First-principles data

DFT-r2SCAN run on tetragonal AgCsTe2 in I4/mmm finished: ΔH_f = -0.60 eV per atom
r²SCAN+rVV10 run on triclinic Li2MnO6H6 in P1 finished: volume per atom = 6.9 A^3/atom
r²SCAN+rVV10 run on rhombohedral Y3LaP4 in R-3m finished: volume per atom = 24.3 A^3/atom
r²SCAN+U run on monoclinic FeMnNaO4 in Pc (remark: the magnetic order is undecided) finished: net spin moment = 0.29 Bohr magnetons per atom
DFT-r2SCAN run on Cs2S2O7 in C2 finished: volume per atom = 21.1 A^3/atom
PET-OMat-S (machine-learned potential) run on cubic NiYSb in F-43m finished: volume per atom = 21.4 A^3/atom [observed: volume 20.96 Å³/atom (diffraction)]
a test of r²SCAN's magnetic order (no splitting calculated) run on KRuF6 in R-3 finished: HSE06 mean altermagnetic band splitting = 0.000 eV
DFT-r2SCAN run on orthorhombic Pd5Ag3O12 in Immm finished: computed bandgap energy = 0.00 eV
DFT-PBE run on Sc3IrC4 in C2/m finished: calculated density = 6.65 g/cm^3, E_compound − E_competing phases = -13 meV/atom, E_coh = 6.90 eV per atom, electronic density of states at the Fermi level N(E_F) = 0.21 per eV per atom
DFT-PBEsol run on HfNbSi in P3m1 finished: density of states within about 0.2 eV of the Fermi energy = 0.620 states/eV per atom, mean Fermi speed = 4.456 10⁵ m/s, Hill shear modulus = 41.73 GPa, VRH-averaged elastic modulus E = 113.5 GPa, C11 = 190.2 GPa, C12 = 84.79 GPa
r²SCAN+rVV10 run on LaAsTe in Pnma finished: net spin moment = 0.00 Bohr magnetons per atom
DFT-r2SCAN run on trigonal Pt2AgRu in P3m1 finished: bulk resistivity × MFP, directional mean = 7.756 10⁻¹⁶ Ω m², product of resistivity and electron mean free path in the ab plane = 6.501 10⁻¹⁶ Ω m², (ρλ)_c = 12.63 10⁻¹⁶ Ω m², ν_VRH = 0.362, polycrystalline longitudinal sound velocity = 4.352 km/s, transverse elastic wave velocity in the polycrystal = 2.022 km/s
optB86b-vdW run on triclinic CaSeO2 in P1 finished: computed bandgap energy = 1.94 eV
DFT-r2SCAN run on rhombohedral Zr2AsN in R-3m finished: volume per atom = 15.9 A^3/atom
DFT-r2SCAN run on rhombohedral YPrS3 in R32 finished: ΔH_f = -2.35 eV per atom
EAM (force field) run on rhombohedral Au2Ni3 in R-3m finished: volume per atom = 13.7 A^3/atom